Calculated properties

According to PET-OMAD-S (machine-learned potential), InCsO₂ [R-3m, #166] has a mean atomic volume of 16.6 Å^3/atom.

At the r2SCAN meta-GGA level, scheelite-type VYO₄ shows a mean atomic volume of 11.8 Å^3/atom. As measured, VYO4 (I41/amd) has a volume of 13.28 Å³/atom (diffraction).

According to r2SCAN+rVV10, CoDy₆Te₂ [P-62m, #189] has a mean atomic volume of 25.8 Å^3/atom.

According to r2SCAN meta-GGA, hexagonal Gd₂O₃ has a mean atomic volume of 14.2 Å^3/atom. When Gd2O3 (Ia-3) is measured, the volume is 15.80 Å³/atom (293 K, diffraction).

According to r2SCAN+rVV10, ThS₃ [Cmcm, #63] has a mean atomic volume of 26.4 Å^3/atom.

According to DFT (PBEsol), MgCdCs₂I₂Br₄ [I4/mmm, #139] has a mean atomic volume of 34.4 Å^3/atom.

According to r2SCAN meta-GGA, In2Ga3P4As [Cm] (-1% uniaxial strain along [100]) has a mean atomic volume of 22.7 Å^3/atom.

At the r2SCAN meta-GGA level, IrRuLuBa₃O₉ [P6₃mc, #186] shows a mean atomic volume of 14.3 Å^3/atom.

According to MACE-MPA-0 (machine-learned potential), Hg₂Cd₂Mg₂TeS₅ [C2, #5] (-1.5% uniaxial strain along [010]) has a mean atomic volume of 27.2 Å^3/atom.

According to r2SCAN meta-GGA, Al₄ScLa [Pmma, #51] (2 + 2 superlattice) has a mean atomic volume of 20.2 Å^3/atom.

At the r2SCAN+rVV10 level, GeP2 [Pbam] shows a mean atomic volume of 21.2 Å^3/atom.

At the r2SCAN+rVV10 level, PbBa₃Te₄ [Pm-3m, #221] shows a mean atomic volume of 41.2 Å^3/atom.

According to optB86b-vdW, TlSe-type GaInTe₂ [I4/mcm, #140] has a mean atomic volume of 29.7 Å^3/atom.

According to r2SCAN meta-GGA, Cr₅Mg₂C₃ [I4/mmm, #139] has a mean atomic volume of 11.6 Å^3/atom.

At the r2SCAN meta-GGA level, CuZrSiP [P4/nmm, #129] shows a mean atomic volume of 15.2 Å^3/atom.

At the r2SCAN meta-GGA level, RhAsSe [P2₁3, #198] (at 10 GPa) shows a mean atomic volume of 16.7 Å^3/atom.

At the r2SCAN+rVV10 level, ErVO4 [I41/a] shows a mean atomic volume of 11.4 Å^3/atom. Experiment gives ErVO4 (I41/amd) a volume of 13.17 Å³/atom (diffraction).

At the r2SCAN meta-GGA level, Sn₂GePb₅ [Cmm2, #35] (+1% biaxial strain in the (001) plane) shows a mean atomic volume of 38.0 Å^3/atom.

At the PET-OMat-S+D3(BJ) (machine-learned potential) level, VTlK₂Se₄ [I-42m, #121] shows a mean atomic volume of 29.3 Å^3/atom.

At the r2SCAN+U level, Mn₂Ge₃O₈ [C2/m, #12] shows a mean atomic volume of 10.7 Å^3/atom.

At the r2SCAN meta-GGA level, Zn₃Ir₂Mg₂ [C2/m, #12] shows a mean atomic volume of 14.7 Å^3/atom.

According to SevenNet-0 (machine-learned potential), Ti2RuB2 [P4/mbm] has a mean atomic volume of 11.2 Å^3/atom.

According to DFT-LDA, Al₅AsSb₄ [Cm, #8] has a mean atomic volume of 27.1 Å^3/atom.

According to r2SCAN meta-GGA, CdPt₅Co₄ [P4/mmm, #123] has a mean atomic volume of 14.1 Å^3/atom.